Calculated properties

compound & space group & case & theory & remark & top zone-centre optical mode [cm⁻¹] & experimental value \\
\hline
D03 Fe$_{3}$Ga & - & at 4 GPa & LDA & without LO-TO splitting & 293 & - \\
In5AlN3Sb3 & Amm2 & - & GGA-PBEsol & without LO-TO splitting & 647 & - \\
chalcopyrite-type ZGP & - & - & r2SCAN0 & without LO-TO splitting & 415 & highest zone-centre phonon 399 cm⁻¹ (optical phonon spectroscopy) \\
La$_{3}$ZnIn$_{2}$ & P4/mmm & +2.25% biaxial strain in the (001) plane, other dimensions held & PET-MAD-S 1.6 (machine-learned potential) & without LO-TO splitting & 107 & - \\